| Formula | Space group | Case | Method | Result | experiment |
|---|---|---|---|---|---|
| Li₃SmSb₂ | P3̄m1, #164 | neutral vacant Li site (Va_Li), 1a site (0, 0, 0), Li-rich conditions | r2SCAN | unrelaxed formation energy 1.34 eV | - |
| Ti2FeSi2 | C2/m | (001) surface, ending in Ti over Si | r2SCAN | moment within spheres of topmost atoms (Fe) 1.25 μB | - |
| MgCdTe₂ | P4̄m2, #115 | +2.4% (001) biaxial strain | AM05 | volume 34.8 Å³/atom | - |
| kotulskite (palladium monotelluride) | P6₃/mmc, #194 | - | r2SCAN | logarithmic mean energy of the phonons that couple 9.4 meV; London penetration depth without defects in r2SCAN 46 nm; coherence length without defects in r2SCAN 112 nm; spread of the superconducting gap over the Fermi surface in r2SCAN 37 %; product of λ and the phonons' mean square energy in r2SCAN 97 meV² | - |
| Pd₅GaSi | P4/mmm, #123 | - | r2SCAN | states at the Fermi level 0.29 per eV per atom | - |
| SrCaZn₂ | Fm3̄m, #225 | - | r2SCAN | interband ε2 (0.5 eV) 80; interband ε2 (0.75 eV) 26; interband ε2 (1 eV) 12; interband ε2 (1.25 eV) 7.5; interband ε2 (1.5 eV) 6.4; interband ε2 (2 eV) 12 | - |
| HgAu2S2 | C2/m | - | r2SCAN+rVV10 shifted to the HSE06 gap | computed onset above band gap 0.54 eV; onset of direct absorption at 10 per μm 3.17 eV; direct absorption at 589 nm 0.00 per μm; efficiency of an ideal solar cell 0.5 μm thick by direct absorption 8.4 % | - |
| WO2Cl2 | Pmc21 | - | r2SCAN+rVV10 | computed least direct gap with spin-orbit coupling 2.45 eV | WO2Cl2 (Cc): band gap = 2.8 eV (UV-vis diffuse reflectance) |
| Sc2HfTiRu2Co2 | P4mm | 1 + 1 superlattice | TM | computed band gap 0.00 eV | - |
| Pd₆Au₅In | Immm, #71 | - | r2SCAN | states at the Fermi level per eV per atom of its element (Pd 4d) 0.24; states at the Fermi level per eV per atom of its element (Au 5d) 0.12; states at the Fermi level per eV per atom of its element (In 5s) 0.11; states at the Fermi level per eV per atom of its element (In 5p) 0.25 | - |
| ZnO | F-43m | - | r2SCAN | computed least direct gap 1.13 eV | band gap = 3.27 eV (zinc blende) |
| Mn₂Fe | Cmcm, #63 | - | r2SCAN | field gradient Vzz (Fe) -2.96 ×10²¹ V/m²; field gradient's asymmetry (Fe) 0.05 | - |